Computed values

| Compound | Space group | Case | lab value | Theory | Volume [Å³ per atom] |
|---|---|---|---|---|---|
| Rb2AuI | R-3m | - | - | TPSS | 50.1 |
| Li3NbO4 | I-42m | - | Li3NbO4 (C2/m): volume = 9.39 Å³/atom (20 K, diffraction) | r2SCAN+U | 11.3 |
| La(SeO3)F | P21/c | - | - | r2SCAN meta-GGA | 15.2 |
| LaBi2Sb | C2/m | - | - | HISS | 30.1 |
| Hf3SiO8 | Immm | - | - | TM | 11.3 |
| K5AuF8 | I-4 | - | - | r2SCAN meta-GGA | 17.5 |
| cristobalite-type AlPO4 | I-4 | +0.75% uniaxial strain along [100] | unstrained AlPO4 (P3121): volume = 12.89 Å³/atom (diffraction) | DFT-LDA | 13.8 |
| MgZrIrGa | F-43m | - | - | DFT (PBEsol) | 16.2 |
| Mg3Ag4In2 | P-3m1 | - | - | r2SCAN meta-GGA | 18.9 |
| Ga4AlP3As2 | R3m | -3% biaxial strain in the (10-10) plane | - | MACE-MPA-0+D3(BJ) (machine-learned potential) | 20.5 |
| BaAlON | Cmce | - | - | r2SCAN+rVV10 | 15.8 |
| Ce7Ni3 | P63mc | - | - | HSE06 hybrid DFT | 27.7 |